## Ir3Se8(3-1-21) slab (R-3, rhombohedral)
r²SCAN+rVV10 results
specific surface energy: 1.0 J m-2

## monoclinic TaBiBa2O6, +1% [100] uniaxial strain
HSE06 results
computed minimum direct energy gap: 3.560 eV
experimental value: TaBiBa2O6 (R-3): band gap = 3.2 eV (film, 40 nm, optical absorption)

## CeRb4O4 (P-1, triclinic)
r²SCAN results
distance to the convex hull: 0.0 meV atom⁻¹
cohesive energy: 4.11 eV per atom
density: 4.11 g/cm3

## 1:2 ordered perovskite Ta2MgBa3O9, under 9 GPa pressure
HISS results
computed band gap: 5.8 eV

## WMoNi2 (P4/mmm), on the lattice of WMoRu2
HSE06 results
computed band gap: 0.0 eV

## In2MgSr (Pnma, orthorhombic)
r²SCAN+rVV10, with independent particles results
extinction coefficient κ of the film at a wavelength of 193 nm: 1.57
film RI at 193 nm: 0.59
absorber thickness for OD = 3 at λ = 193 nm: 75 nm

## Pd2LaMg (R-3m, rhombohedral)
GGA-PBEsol results
basal-plane resistivity scaling figure of merit (ρ_0λ): 12.83 10⁻¹⁶ Ω m²
ρ_0λ along c: 28.80 10⁻¹⁶ Ω m²
polycrystalline Poisson's ratio ν (Hill average): 0.327
longitudinal sound velocity v_l (polycrystalline): 3.960 km s⁻¹
shear sound speed (polycrystalline): 2.010 km s⁻¹
elastic Debye temperature θ_D: 242.8 K

## Ru4ThP12 (Im-3, cubic)
r²SCAN results
average phonon frequency: 294 cm⁻¹
Debye temperature from the mean phonon frequency: 563 K
largest phonon DOS gap: 16 cm⁻¹
zero-point energy: 54.6 meV atom⁻¹
isochoric specific heat capacity (298 K): 0.352 J g⁻¹ K⁻¹

## Tl5Na3 (I4/mmm, tetragonal)
r²SCAN results
imaginary part of the interband dielectric function at 0.5 eV: 99
imaginary part of the interband dielectric function at 0.75 eV: 57
imaginary part of the interband dielectric function at 1 eV: 34
imaginary part of the interband dielectric function at 1.25 eV: 23
imaginary part of the interband dielectric function at 1.5 eV: 13
imaginary part of the interband dielectric function at 2 eV: 5.7

## ScIn2Cu3O6 (C2/m, monoclinic)
r²SCAN results
heat of formation: -1.7 eV per atom

## PdWV2 (Cmmm, orthorhombic)
r²SCAN results
V 3d orbital occupancy per atom: 3.9
DOS-weighted average of E − E_F over occupied V 3d states: -1.61 eV
W 5d orbital occupancy per atom: 5.0
DOS-weighted average of E − E_F over occupied W 5d states: -2.67 eV
Pd 4d orbital occupancy per atom: 9.2
DOS-weighted average of E − E_F over occupied Pd 4d states: -3.69 eV

## KRuS2O8 (C2/m, monoclinic)
r²SCAN results
distance to the convex hull: 0.0 meV atom⁻¹
cohesive energy: 4.48 eV per atom
density: 3.35 g/cm3

## AuCuFe2O4 (P-6m2), +1.2% biaxial strain in the (0001) plane
GGA-PBEsol results
remark: doubtful: it relaxed to a cell whose proportions differ from the given one's by over 8%
density of states within about 0.2 eV of the Fermi energy: 0.897 states/eV per atom
DOS spin polarization near E_F: -93.33 %
largest single-site spin moment (m_max): 0.991 Bohr magnetons
strain-induced change in total energy: 2.110 meV atom⁻¹
half-trace of the in-plane stress tensor (compression negative): 2.767 GPa

## SnHgCuNaSe4 (I-4, tetragonal), +2.4% biaxial strain in (110), no Poisson relaxation
GGA-PBEsol results
strain-induced change in total energy: 9.462 meV atom⁻¹
half-trace of the in-plane stress tensor (compression negative): 2.230 GPa

## CuAg7Ge (Imm2)
SevenNet-0 (machine-learned potential) results
shear sound speed (polycrystalline): 1.199 km s⁻¹
elastic Debye temperature θ_D: 156.7 K

## F-43m AlP(110) on Pmc21 AlInN2(100) [wurtzite (11-20)]
r²SCAN+rVV10 results
work of separation: 1.74 J m-2
closest atomic contact across the interface: 1.81 Å
dipole potential step across the interface: 1.48 eV